Calculations on Ga2PdMgLa (space group Imm2, No. 44) with r2SCAN meta-GGA yield a formation energy relative to the convex hull of 75 meV atom⁻¹, an E_coh per atom of 3.79 eV per atom, a total DOS at the Fermi energy of 0.45 per eV per atom, an unrenormalized Sommerfeld coefficient γ0 of 5.25 mJ/(mol K²) and a theoretical density of 6.50 g/cm³.

With r2SCAN meta-GGA, we obtain for Hf2TiInC (space group P4/mmm) a formation energy relative to the convex hull of 71 meV atom⁻¹, an E_coh per atom of 6.07 eV per atom, a total DOS at the Fermi energy of 0.57 per eV per atom, an unrenormalized Sommerfeld coefficient γ0 of 6.75 mJ/(mol K²), a theoretical density of 10.23 g/cm³ and a formation energy with SOC of -0.589 eV per atom.

With r2SCAN meta-GGA, we obtain for Zn5AuZr6 (space group Immm, No. 71) a formation energy relative to the convex hull of 40 meV atom⁻¹, an E_coh per atom of 4.07 eV per atom, a total DOS at the Fermi energy of 0.64 per eV per atom, an unrenormalized Sommerfeld coefficient γ0 of 18.1 mJ/(mol K²), a theoretical density of 7.93 g/cm³ and a formation energy with SOC of -0.335 eV per atom.

With r2SCAN+rVV10, we obtain for Pu3MnRb4S8 (space group R-3m, No. 166) a formation energy relative to the convex hull of 21 meV atom⁻¹, an E_coh per atom of 4.40 eV per atom, a total DOS at the Fermi energy of 0.54 per eV per atom, an unrenormalized Sommerfeld coefficient γ0 of 20.3 mJ/(mol K²), a theoretical density of 5.33 g/cm³ and a formation energy with SOC of -1.743 eV per atom.

With r2SCAN meta-GGA, we obtain for Co2YB2C (space group I4/mmm, No. 139) a formation energy relative to the convex hull of 31 meV atom⁻¹, an E_coh per atom of 6.02 eV per atom, a total DOS at the Fermi energy of 0.40 per eV per atom, an unrenormalized Sommerfeld coefficient γ0 of 5.70 mJ/(mol K²) and a theoretical density of 6.20 g/cm³.

With r2SCAN meta-GGA, we obtain for Ni3Ge2 (space group Pmma, No. 51) a formation energy relative to the convex hull of 10 meV atom⁻¹, an E_coh per atom of 4.60 eV per atom, a total DOS at the Fermi energy of 0.52 per eV per atom, an unrenormalized Sommerfeld coefficient γ0 of 6.15 mJ/(mol K²) and a theoretical density of 8.53 g/cm³.

Calculations on RhMg5 (space group C2/m, No. 12) with r2SCAN meta-GGA yield a formation energy relative to the convex hull of 42 meV atom⁻¹, an E_coh per atom of 2.55 eV per atom, a total DOS at the Fermi energy of 0.32 per eV per atom, an unrenormalized Sommerfeld coefficient γ0 of 4.50 mJ/(mol K²) and a theoretical density of 3.20 g/cm³.

With r2SCAN+rVV10, we obtain for Y4Ca3Te8 (space group C2/m, No. 12) a formation energy relative to the convex hull of 22 meV atom⁻¹, an E_coh per atom of 4.69 eV per atom, a total DOS at the Fermi energy of 0.28 per eV per atom, an unrenormalized Sommerfeld coefficient γ0 of 9.9 mJ/(mol K²), a theoretical density of 5.22 g/cm³ and a formation energy with SOC of -1.742 eV per atom.

Calculations on Ga2Ni2Sr (space group P4/nmm, No. 129) with r2SCAN meta-GGA yield a formation energy relative to the convex hull of 62 meV atom⁻¹, an E_coh per atom of 3.74 eV per atom, a total DOS at the Fermi energy of 0.60 per eV per atom, an unrenormalized Sommerfeld coefficient γ0 of 7.05 mJ/(mol K²) and a theoretical density of 6.50 g/cm³.

Calculations on AlIr2TiY (space group I-4m2, No. 119) with r2SCAN meta-GGA yield a formation energy relative to the convex hull of 25 meV atom⁻¹, an E_coh per atom of 6.30 eV per atom, a total DOS at the Fermi energy of 0.72 per eV per atom, an unrenormalized Sommerfeld coefficient γ0 of 8.50 mJ/(mol K²), a theoretical density of 9.89 g/cm³ and a formation energy with SOC of -0.965 eV per atom.

With r2SCAN meta-GGA, we obtain for RhCu2Zn3 (space group Cmmm) a formation energy relative to the convex hull of 47 meV atom⁻¹, an E_coh per atom of 3.17 eV per atom, a total DOS at the Fermi energy of 0.33 per eV per atom, an unrenormalized Sommerfeld coefficient γ0 of 4.68 mJ/(mol K²) and a theoretical density of 9.21 g/cm³.

With r2SCAN meta-GGA, we obtain for Ir3NiSc4 (space group I4/mmm, No. 139) a formation energy relative to the convex hull of 3 meV atom⁻¹, an E_coh per atom of 6.24 eV per atom, a total DOS at the Fermi energy of 0.40 per eV per atom, an unrenormalized Sommerfeld coefficient γ0 of 7.52 mJ/(mol K²), a theoretical density of 10.33 g/cm³ and a formation energy with SOC of -0.956 eV per atom.

Calculations on ordered Ta0.2Nb0.8 (space group I4/m, No. 87) with r2SCAN meta-GGA yield a formation energy relative to the convex hull of 1 meV atom⁻¹, an E_coh per atom of 6.74 eV per atom, a total DOS at the Fermi energy of 1.35 per eV per atom, an unrenormalized Sommerfeld coefficient γ0 of 3.18 mJ/(mol K²), a theoretical density of 10.19 g/cm³ and a formation energy with SOC of -0.004 eV per atom. When Ta0.2Nb0.8 (alloy, Im-3m) is measured, the Sommerfeld coefficient is 7.25 mJ/(mol K²).

Calculations on Pt2NiAl (space group I4/mmm) with r2SCAN meta-GGA yield a formation energy relative to the convex hull of 24 meV atom⁻¹, an E_coh per atom of 5.59 eV per atom, a total DOS at the Fermi energy of 0.59 per eV per atom, an unrenormalized Sommerfeld coefficient γ0 of 5.52 mJ/(mol K²), a theoretical density of 14.48 g/cm³ and a formation energy with SOC of -0.665 eV per atom.

With r2SCAN meta-GGA, we obtain for Pt4PdRu (space group P4/mmm, No. 123) a formation energy relative to the convex hull of 7 meV atom⁻¹, an E_coh per atom of 5.54 eV per atom, a total DOS at the Fermi energy of 1.27 per eV per atom, an unrenormalized Sommerfeld coefficient γ0 of 17.94 mJ/(mol K²), a theoretical density of 18.35 g/cm³ and a formation energy with SOC of -0.023 eV per atom.

Calculations on Mo6W3Nb2Ta (space group Immm, No. 71) with r2SCAN meta-GGA yield a formation energy relative to the convex hull of 2 meV atom⁻¹, an E_coh per atom of 6.66 eV per atom, a total DOS at the Fermi energy of 0.48 per eV per atom, an unrenormalized Sommerfeld coefficient γ0 of 13.6 mJ/(mol K²), a theoretical density of 12.78 g/cm³ and a formation energy with SOC of -0.113 eV per atom.

With r2SCAN meta-GGA, we obtain for Sn2In3Mg3 (space group Pmmm, No. 47) a formation energy relative to the convex hull of 81 meV atom⁻¹, an E_coh per atom of 2.42 eV per atom, a total DOS at the Fermi energy of 0.40 per eV per atom, an unrenormalized Sommerfeld coefficient γ0 of 7.52 mJ/(mol K²), a theoretical density of 5.68 g/cm³ and a formation energy with SOC of -0.066 eV per atom.

With r2SCAN meta-GGA, we obtain for Ag5F (space group Cmmm, No. 65) a formation energy relative to the convex hull of 87 meV atom⁻¹, an E_coh per atom of 2.87 eV per atom, a total DOS at the Fermi energy of 0.23 per eV per atom, an unrenormalized Sommerfeld coefficient γ0 of 3.24 mJ/(mol K²) and a theoretical density of 9.52 g/cm³.

Calculations on Bi8Se9 (space group R-3m, No. 166) with r2SCAN+rVV10 yield a formation energy relative to the convex hull of 4 meV atom⁻¹, an E_coh per atom of 3.01 eV per atom, a total DOS at the Fermi energy of 0.04 per eV per atom, an unrenormalized Sommerfeld coefficient γ0 of 1.7 mJ/(mol K²), a theoretical density of 7.82 g/cm³ and a formation energy with SOC of -0.302 eV per atom. Measurements on it find a formation enthalpy of -500 kJ/mol (powder, 298 K, EMF of concentration cells).

With r2SCAN meta-GGA, we obtain for La2Ag3GaAl4 (space group P-4m2) a formation energy relative to the convex hull of 32 meV atom⁻¹, an E_coh per atom of 3.81 eV per atom, a total DOS at the Fermi energy of 0.40 per eV per atom, an unrenormalized Sommerfeld coefficient γ0 of 9.4 mJ/(mol K²) and a theoretical density of 6.13 g/cm³.

Calculations on In2Rh5As (space group Pbam, No. 55) with r2SCAN meta-GGA yield a formation energy relative to the convex hull of 71 meV atom⁻¹, an E_coh per atom of 4.74 eV per atom, a total DOS at the Fermi energy of 0.74 per eV per atom, an unrenormalized Sommerfeld coefficient γ0 of 13.92 mJ/(mol K²) and a theoretical density of 11.11 g/cm³.

Calculations on Bi2Mg (space group Cmcm, No. 63) with r2SCAN+rVV10 yield a formation energy relative to the convex hull of 153 meV atom⁻¹, an E_coh per atom of 2.32 eV per atom, a total DOS at the Fermi energy of 0.52 per eV per atom, an unrenormalized Sommerfeld coefficient γ0 of 3.63 mJ/(mol K²), a theoretical density of 8.66 g/cm³ and a formation energy with SOC of -0.021 eV per atom.

Calculations on La6CO3N2 (space group C2/m) with r2SCAN meta-GGA yield a formation energy relative to the convex hull of 12 meV atom⁻¹, an E_coh per atom of 6.25 eV per atom, a total DOS at the Fermi energy of 0.23 per eV per atom, an unrenormalized Sommerfeld coefficient γ0 of 6.6 mJ/(mol K²) and a theoretical density of 6.99 g/cm³.

Calculations on Mg2Sc2Y3 (space group Cmmm, No. 65) with r2SCAN meta-GGA yield a formation energy relative to the convex hull of 80 meV atom⁻¹, an E_coh per atom of 3.39 eV per atom, a total DOS at the Fermi energy of 0.70 per eV per atom, an unrenormalized Sommerfeld coefficient γ0 of 11.55 mJ/(mol K²) and a theoretical density of 3.42 g/cm³.